We ran HSE on C10H22Br2N2 (C2/c) and found that its calculated smallest direct gap is 6.30 eV and its calculated electronic band gap E_g with SOC included is 6.16 eV. When Li4CuV5O15Cl (P4) is calculated with r2SCAN+U, the Cu quadrupolar coupling magnitude is 115 MHz, the highest nuclear quadrupole resonance frequency of copper is 57.5 MHz, the Cl-site V_zz is 6.03 ×10²¹ V/m², the asymmetry parameter η of the Cl EFG tensor is 0.00, the Cl quadrupolar coupling magnitude is 11.9 MHz and the highest nuclear quadrupole resonance frequency of chlorine is 5.96 MHz. We ran HSE on CdIr2S4 (Fd-3m) and found that its calculated E_g is 2.14 eV. We ran r²SCAN on FeTi5N6 (C2/m) and found that its logarithmic volume derivative of the magnetic moment is 0.19 and its bulk modulus is 284 GPa. When the (100) face of Rb3AuPb4 (Pmmn) (terminated by Pb over Rb3AuPb2, from the bulk band edges) is calculated with r²SCAN, the surface electron affinity χ is 2.75 eV. We ran r²SCAN on Ac2NI3 (Pbcn) and found that its ε_elec from r2SCAN is 5.02. We ran r²SCAN on ZrV3S6 (P6_322) and found that its mean atomic volume is 18.1 Å^3/atom. When FeIrAs6 (C2/m) is calculated with r²SCAN, the mean Bader effective charge Q_B of Fe is 0.41 e, the mean Bader effective charge Q_B of Ir is -0.28 e and the mean Bader effective charge Q_B of As is -0.02 e. We ran r²SCAN on Zr3FeGe3 (C2/m) and found that its magnetic moment per atom is 0.00 μB/atom. We ran r2SCAN+rVV10 on Pm-3m MgAu(110) on P42/mnm RuO2(110) and found that its separation work is 2.41 J/m², its d_min (film–substrate) is 1.99 Å and its CPD is -1.23 eV. When MgSe (R3m) is calculated with HSE, the calculated minimum vertical band gap is 3.632 eV. In experiments on MgSe (zincblende, F-43m), the band gap is 4.0 eV. We ran r²SCAN on CdO (P3m1) (remark: may be too low, without LO-TO splitting) and found that its highest phonon frequency ω_max is 474 cm-1. We ran r2SCAN+rVV10 on MgGaAlTe4 (I-4) and found that its CBM effective mass is 0.38 m_e. When Sr8O7 (P4/mmm) is calculated with r2SCAN+rVV10, the formation energy is -2.78 eV/atom. When delafossite CuGaO2 (R-3m) is calculated with r²SCAN, the n-type DOS effective mass is 0.50 m_e, the N_c at room temperature is 8.9e+18 cm⁻³, the energy offset of the second conduction band from the first is 4.00 eV, the hole effective mass is 2.0 m_e, the hole DOS effective mass is 14 m_e and the effective density of states at the valence band edge at room temperature is 1.3e+21 cm⁻³. When Mn4FeAl5 (P4/m) is calculated with r²SCAN, the D_calc is 4.98 g cm⁻³, the E_hull (compound itself excluded from the hull) is 0 meV per atom, the crystal binding energy relative to isolated atoms is 3.87 eV/atom and the density of states at the Fermi energy is 0.45 per eV per atom. When GdGa (Cmcm) is calculated with r²SCAN, the mean atomic volume is 24.4 Å^3/atom. When NaNbSe2 (P6_3/mmc) (T = 600 K) is calculated with r²SCAN, the 50% thermal conductivity accumulation frequency is 88 cm-1 and the 90% thermal conductivity accumulation frequency is 161 cm-1. We ran r²SCAN on Ba2IrNbO6 (Fm-3m) and found that its formation energy is -2.62 eV/atom. We ran r²SCAN on Mg2Ni6N (Fm-3m) and found that its colour parameter L* is 71, its CIE 1976 a* coordinate is 7, its b* is -3 and its colour coordinate C* (CIELAB) is 7. We ran r²SCAN on Ca6Zn5Ga (Cmmm) and found that its colour parameter L* is 78, its CIE 1976 a* coordinate is -4, its b* is -5 and its colour coordinate C* (CIELAB) is 6. When ordered W0.75Mo0.25S2 (Imm2) (-3% biaxial strain parallel to (010)) is calculated with r²SCAN, the calculated minimum vertical band gap is 1.577 eV. In the lab, W0.75Mo0.25S2 (alloy, P63/mmc) shows an optical gap of 1.9 eV (1 layer, reflectance contrast at room temperature). We ran r²SCAN on La2CuAu (P21/m) and found that its colour parameter L* is 81, its CIE 1976 a* coordinate is 1, its b* is 17 and its colour coordinate C* (CIELAB) is 17. We ran r²SCAN on La5Cu2Sn (I4/mcm) and found that its Sn 5s orbital occupancy per atom is 1.3, its band center ε_5s − E_F of occupied Sn states is -7.14 eV, its Sn 5p orbital occupancy per atom is 2.9 and its band center ε_5p − E_F of occupied Sn states is -1.77 eV.